First-principles data

Pd5PtZn6 in Immm was studied in r2SCAN, where its density of states at the Fermi energy equals 0.30 per eV per atom.
tetragonal AlZn2Nb in P4/mmm, No. 123 was studied in PBEsol, where its lowest ω_opt(Γ) (< 0 if imaginary) equals 157.3 cm-1.
Within PBEsol, Ba2ScO3F in P4/nmm is found to have a calculated min. direct gap of 3.735 eV.
Within r2SCAN+rVV10, tetragonal In2TeS2 in I41md, No. 109 is found to have a percent change in lattice parameter a per 1% change in volume of 0.33 and a percent c-axis strain at 1% volumetric strain of 0.35.
Y2Au2In in P4/mbm was studied in r2SCAN, where its Tc (μ* = 0.10) equals 1.8 K and its Tc (μ* = 0.16) equals 0.74 K.
Within HISS, Sr2IrRhN2 in Pmmm is found to have a lowest ω_opt(Γ) (< 0 if imaginary) of 70.86 cm-1.
monoclinic Ca4Mg2As2BiSb in Cm, No. 8 was studied in PBEsol, where its ΔHf equals -0.95 eV atom⁻¹.
CsInUTe3 in P21/m was studied in r2SCAN+rVV10, where its unsigned quadrupole coupling constant (QCC) of In equals 84.9 MHz and its position of the highest-frequency peak in the indium NQR spectrum equals 12.9 MHz.
monoclinic InYBaO4 in P21/c, No. 14 was studied in r2SCAN, where its avg. Bader charge (Ba) equals 1.56 e, its avg. Bader charge (Y) equals 2.20 e, its avg. Bader charge (In) equals 1.92 e and its avg. Bader charge (O) equals -1.42 e.
cubic Cr4WTi in F-43m, No. 216 was studied in r2SCAN, where its ΔHf equals 0.14 eV atom⁻¹.
TlCuF4 in I4/mcm was studied in HSE06, where its magnitude of the largest Cu magnetic moment within atomic spheres equals 0.79 μ_B and its magnitude of the largest Tl magnetic moment within atomic spheres equals 0.12 μ_B.
orthorhombic RuZrB4 in Cmmm, No. 65 was studied in r2SCAN, where its atomic volume equals 9.5 A^3/atom.
Within r2SCAN, cubic AlPd12La4 in Im-3m, No. 229 is found to have an atomic volume of 18.7 A^3/atom.
RaGdSi4N7 in P63mc was studied in r2SCAN, where its hole effective mass mh* in the (001) plane equals 7.6 m_e and its hole effective mass along the c axis equals 0.91 m_e.
The (010) surface of GaAl3N2P2 in Cm (3.5 Å film) was studied in HSE06, where its calculated min. direct gap equals 3.505 eV.
rhombohedral SiAs2Te4 in R-3m, No. 166 was studied in r2SCAN + SOC (remark: The undoped crystal's own electrons and holes change the coefficient by 10 μV/K or more up to 10²⁰ per cm³ at 300 K, up to 10²⁰ at 600 K and up to 10²¹ at 900 K, and the second set's often at heavier doping and lower temperature too. Those values, of which some even have their sign reversed, hang on the overlap, and on giving electrons and holes the same relaxation time. r2SCAN can close a real gap. HSE06 gives these bands a gap of 0.02 eV), where its intrinsic Saa(600 K) equals -28 μV/K and its undoped c-axis Seebeck coefficient at 600 K equals 82 μV/K.
Within DD-RSH-CAM, an O self-interstitial (O(i)) in rhombohedral barium orthovanadate in R-3m, No. 166 is found to have a (+2/+1) defect level above the top of the valence band of 1.82 eV, a (+2/+1) defect level below the bottom of the conduction band of 5.40 eV, a (+1/0) defect level above the top of the valence band of 2.15 eV, a (+1/0) defect level below the bottom of the conduction band of 5.07 eV, a (0/-1) defect level above the top of the valence band of 4.45 eV and a (0/-1) defect level below the bottom of the conduction band of 2.77 eV.
trigonal Sn3Cu8Mg in P3m1, No. 156 was studied in r2SCAN, where its interband part of Im ε(ω) at a photon energy of 0.5 eV equals 123, its interband part of Im ε(ω) at a photon energy of 0.75 eV equals 86, its interband part of Im ε(ω) at a photon energy of 1 eV equals 62, its interband part of Im ε(ω) at a photon energy of 1.25 eV equals 51, its interband part of Im ε(ω) at a photon energy of 1.5 eV equals 43 and its interband part of Im ε(ω) at a photon energy of 2 eV equals 24.
Within r2SCAN+rVV10, LaAuBi2 in P4/nmm is found to have an elastic stiffness constant C11 of 99.4 GPa, an elastic stiffness constant C12 of 44.7 GPa, an elastic stiffness constant C13 of 57.4 GPa, an elastic stiffness constant C33 of 79.6 GPa, an elastic stiffness constant C44 of 25.9 GPa and an elastic stiffness constant C66 of 33.4 GPa.
monoclinic Al3BaGe2 in C2/m, No. 12 was studied in r2SCAN, where its perceptual lightness L* equals 78, its CIE a* equals 0.00, its color parameter b* equals -3 and its chroma C* equals 3.
amorphous Ga46Zn37W17 oxide was studied in r2SCAN+rVV10 (remark: a learned potential made the glass; this method failed its lab check; its conductivities tend to be low), where its kAF (T = 100 K) equals 0.399 W/m-K, its kAF (T = 150 K) equals 0.513 W/m-K, its kAF (T = 200 K) equals 0.587 W/m-K, its kAF (T = 250 K) equals 0.639 W/m-K, its kAF (T = 400 K) equals 0.721 W/m-K and its kAF (T = 500 K) equals 0.747 W/m-K.
P-type conduction in trigonal Al2CaGe2O8 in P-3, No. 147 was studied in HSE06 + SOC (remark: The holes are so heavy that they may hop rather than move in bands, which the calculation assumes), where its thermopower at 900 K for a doping level of 1e+18 cm⁻³ equals 861 μV/K, its thermopower at 900 K for a doping level of 1e+19 cm⁻³ equals 662 μV/K, its thermopower at 900 K for a doping level of 1e+20 cm⁻³ equals 464 μV/K and its thermopower at 900 K for a doping level of 1e+21 cm⁻³ equals 267 μV/K.
YAsO in Imm2 was studied in LDA, where its ΔHf equals -2.57 eV atom⁻¹.
C5H4OS3 in P21/c was studied in r2SCAN+rVV10, where its atomic volume equals 12.1 A^3/atom. In experiments on it, the volume is 12.87 Å³/atom (294 K, diffraction).